| Formula | Symmetry | Case | Theory | Remark | Result | observed |
|---|---|---|---|---|---|---|
| Al4Ni3Ru | P4/mmm | - | MACE-MPA-0 (machine-learned potential) | - | C44 117.3 GPa; Poisson's ratio (Hill) 0.300; longitudinal wave velocity of the polycrystalline aggregate 6.690 km s⁻¹; polycrystalline shear wave velocity 3.576 km s⁻¹; Debye characteristic temperature from elastic data 513.5 K | - |
| InBa3S4Cl | I4/mcm | - | r2SCAN+rVV10 | - | specific heat cv at 298 K 0.307 J g⁻¹ K⁻¹ | - |
| CaFe2P2O8 | C2/c | - | r2SCAN+U | - | NN P–O separation 1.52 Å; NN Fe–O separation 1.99 Å; NN Ca–O separation 2.28 Å | - |
| Zn2CdMgS4 | P-42m | cell parameters taken from MgCdZn2Se4 | HISS | - | calculated lowest direct band-gap energy E_dir 3.076 eV | - |
| AgMgSr | Pnma | - | DFT-PBEsol | - | ΔHf -0.24 eV/atom | - |
| V4Cu2O9 (001) | C2/c | on: cation | r2SCAN+U | - | energy of adsorption of CO at a metal or metalloid ion site -1.22 eV; energy of adsorption of H2O at a metal or metalloid ion site -0.58 eV; adsorption energy difference (CO minus H2O) at a metal or metalloid cation site -0.64 eV | - |
| ThCs2Cl6 | P-3m1 | - | r2SCAN+rVV10 | - | one-dimensional r.m.s. amplitude of vibration of cesium atoms at 0 K 0.052 Å; one-dimensional r.m.s. amplitude of vibration of thorium atoms at 0 K 0.037 Å; one-dimensional r.m.s. amplitude of vibration of chlorine atoms at 0 K 0.070 Å | - |
| ScBeLa3S7 | P6_3 | - | DFT-r2SCAN | - | mean vibrational wavenumber of the La sublattice 102 cm^-1; mean vibrational wavenumber of the Be sublattice 445 cm^-1; mean vibrational wavenumber of the Sc sublattice 231 cm^-1; mean vibrational wavenumber of the S sublattice 226 cm^-1 | - |
| PuLiNaCl5 | C2/c | - | DFT-HSE06 | - | calculated lowest direct bandgap 3.52 eV | - |
| Ge2Te5 | C2/m | cell parameters taken from Sn2Te5 | DFT-r2SCAN | - | mean nearest-neighbour distance 2.759 Å; mean bond length between the Ge site and its 3 nearest neighbours 2.775 Å | - |
| Al2Li3 | R-3m | - | DFT-r2SCAN | - | ħΩ_p 5.3 eV; ⟨v_F²⟩^(1/2) 0.98 ×10⁶ m/s; N(EF) for both spins 0.18 per eV per atom; Eliashberg coupling constant λ 0.28; electron–phonon transport coupling constant λtr 0.28; median phonon energy weighted by α_tr²F(ω)/ω 26 meV | - |
| NiAs-type SnCu | P6_3/mmc | - | DFT-r2SCAN | - | calculated VBM–CBM gap 0.00 eV | - |
| Hf6O | R-3 | - | DFT-r2SCAN | - | average volume per atom 19.4 Å³ per atom | - |
| FeYSi | P4/nmm | - | DFT-r2SCAN | - | average on-site harmonic force constant for yttrium 121 N/m; average on-site harmonic force constant for iron 120 N/m; average on-site harmonic force constant for silicon 140 N/m | - |
| K2CaZrSe4 | P2/m | - | r2SCAN+rVV10 | - | mean K Bader volume 21.2 Å^3; mean Ca Bader volume 13.5 Å^3; mean Zr Bader volume 13.9 Å^3; mean Se Bader volume 37.6 Å^3 | - |
| CsIClF | R3m | - | r2SCAN + spin-orbit coupling | - | energy separation of the spin-split valence bands 0.00 meV; conduction-electron spin splitting 1 meV | - |
| BiSbTe3 | P2/m | holes | HSE06 + spin-orbit coupling | - | thermoelectric power (TEP) at 300 K with doping of 1e+18 per cubic centimetre 245 μV K⁻¹; thermoelectric power (TEP) at 300 K with doping of 1e+19 per cubic centimetre 262 μV K⁻¹; thermoelectric power (TEP) at 300 K with doping of 1e+20 per cubic centimetre 109 μV K⁻¹ | - |
| Ca4GeN4 | P2_1/c | germanium antisite on the nitrogen site, site multiplicity 4, Wyckoff letter e, coordinates 0.4 0.52 0.61 | r2SCAN with HSE06 band edges | further charges may be stable | free-to-bound emission linewidth at 300 K (hole capture in charge state -1) 0.44 eV | - |
| CuAu-ordered InAlAs2 | P-4m2 | Si on Al's site, in the growth that favours it most | r2SCAN+rVV10 with HSE06 band edges | - | formation energy (charge +1, Fermi level at VBM) -0.36 eV; formation energy (charge 0, Fermi level at VBM) 1.16 eV; formation energy (charge -1, Fermi level at VBM) 3.14 eV | - |
| ScNi2Ga/N-terminated diamond (111) contact | - | - | r2SCAN with HSE06 band edges | this method failed its lab check | n-type SBH 0.51 eV; p-type SBH 4.79 eV | - |
| Mo2C (dimolybdenum carbide) | P-31m | - | DFT-r2SCAN | - | energy of the highest-frequency phonon mode 85 meV | - |
| La3KCs2Se6 | C2/m | - | DFT-PBEsol | - | Debye characteristic temperature from elastic data 200.3 K; harmonic mean of the directional hole effective masses 0.537 m₀ | - |
| Ga3MnNb2 | R-3m | - | DFT-r2SCAN | - | Vzz(Nb) 1.56 ×10²¹ V/m²; Nb-site field-gradient asymmetry parameter 0.39; abs(CQ) for Nb 12.0 MHz; frequency of the uppermost Nb NQR line 1.98 MHz; Vzz(Mn) 0.94 ×10²¹ V/m²; Mn-site field-gradient asymmetry parameter 0.20 | - |
| GaAl3P4 | P-43m | Al vacancy | r2SCAN with HSE06 band edges | further charges may be stable | zero-phonon line (ZPL) for electron capture at q = 0 1.39 eV; reorganization energy for electron capture by the q = 0 defect 0.18 eV; mean phonon energy ħω for electron capture at q = 0 29 meV; lower bound on the electron–phonon coupling strength (Huang–Rhys S) for electron capture at defect charge 0 6.1; classical CC-diagram barrier to nonradiative electron trapping by a defect of charge 0 2.07 eV; peak emission energy Eem for electron capture at charge 0 (if radiative) 1.21 eV | - |
| LaMn3AlN4 | P42/m | - | DFT-HSE06 | - | net magnetization 0.00 μB per atom | - |
| WTa2 | I4/mmm | - | DFT-PBEsol | - | incompressibility 240 GPa | - |
| K2CoPt2S4 | C2/m | - | r2SCAN shifted to the HSE06 gap | - | nb(589 nm) 2.65; index of refraction at 57° to the a-axis for a wavelength of 589 nm 2.71; n (λ = 589 nm, E at 27° to c) 3.10 | - |
| Mg10Si3O18H4 | Pnnm | - | DFT-r2SCAN | - | H 1s orbital occupancy per atom 0.3; occupied H 1s band center relative to the valence band maximum -5.09 eV; Si 3p orbital occupancy per atom 0.9; occupied Si 3p band center relative to the valence band maximum -3.81 eV; O 2p orbital occupancy per atom 5.3; occupied O 2p band center relative to the valence band maximum -2.07 eV | - |
| Ti3Al (trititanium aluminide) | Pmmn | - | DFT-r2SCAN | - | unscreened intraband plasma energy 2.30 eV; minimum Drude plasma frequency over polarization directions 1.86 eV; lowest bulk plasmon energy 16.66 eV; total solar absorptance of an opaque surface 43 %; visible transmittance T_vis at a film thickness of 10 nm 20 %; spectral width of the hyperbolic regime 0.00 eV | - |
| beta-silver gallium oxide | - | biaxial ε∥ = +1%, (100) plane | DFT-r2SCAN | - | unit cell dimension a 5.435 Å; b-axis lattice constant 7.248 Å; c lattice constant 5.582 Å; ρ 6.331 g/cm3; mean nearest-neighbour distance 1.969 Å; minimum distance from Ga to its nearest neighbors 1.847 Å | AgGaO2 (Pna21): a = 5.562, b = 7.147, c = 5.469 Å (synchrotron powder XRD, on the paper's own axes) |
| Sn2Pt5Y | Immm | - | DFT-r2SCAN | - | plasma frequency 4.17 eV; root mean square (RMS) electron velocity on the Fermi surface 6.65 ×10⁵ m/s; ρ·λ 20.1 ×10⁻¹⁶ Ω m²; minimum unscreened plasma frequency 2.55 eV; max. plasma freq. 4.89 eV; ρλ along the most favorable axis 13.2 ×10⁻¹⁶ Ω m² | - |
| MoWVNb | F-43m | - | DFT-r2SCAN | - | stiffness coefficient c11 385 GPa; stiffness coefficient c12 164 GPa; stiffness coefficient c44 47.4 GPa | - |